Q: What does mBEEF give for tetragonal CoNi$_5$ [P4/mmm] (+1.6% uniaxial strain along [110])?
A: The magnetic moment is 0.9 μB/atom.

Task: estimate the hybrid DFT (HSE06) result for monoclinic magnesium orthotitanate [C2/m].
Answer: density 3.301 g/cm³, mean distance to the nearest neighbour 1.937 Å, lattice constant a 10.91 Å, lattice constant b 3.139 Å, lattice constant c 4.976 Å and β of the conventional cell 108.7 °
As measured, Mg2TiO4 (Fd-3m) has a density of 3.52 g/cm³ (single crystal, synthetic octahedral crystals, specific gravity).

Q: What does r2SCAN shifted to the HSE06 gap give for KCu2H3P2O8F2 [C2/m]?
A: The refractive index at long wavelengths is 1.58, the electronic permittivity is 2.50, the refractive index at 589 nm is 1.60, the birefringence at long wavelengths is 0.061, the birefringence at 589 nm is 0.067 and the Abbe number is 53.

Q: What does EAM (force field) give for monoclinic Al$_4$CoCu$_2$ [C2/m] (+2% biaxial strain in the (001) plane) (remark: doubtful: it relaxed to a cell whose proportions differ from the given one's by over 8%)?
A: The volume is 15 Å³/atom.

Q: What does hybrid DFT (HSE06) give for CaYZn2Ge2 [P-3m1] (remark: without LO-TO splitting)?
A: The highest zone-center phonon is 250 cm-1.

Q: What does an estimate of Ce³⁺'s light (PBEsol ΔSCF and a learned potential's force constants, scaled to measurement) give for tetragonal AlLaLiN$_4$P [I$\bar{4}$]?
A: The estimated energy of Ce³⁺'s 5d-4f emission is 2.39 eV.

Task: estimate the hybrid DFT (HSE06) result for tetragonal CdCl$_2$I$_2$Rb$_2$ [I4/mmm].
Answer: calculated band gap 3.4 eV

Q: What does r2SCAN+rVV10 give for monoclinic Hg$_2$I$_8$Tc [C2/m]?
A: The mean Bader basin volume (Hg) is 27.0 Å³, the mean Bader basin volume (Tc) is 16.1 Å³ and the mean Bader basin volume (I) is 44.2 Å³.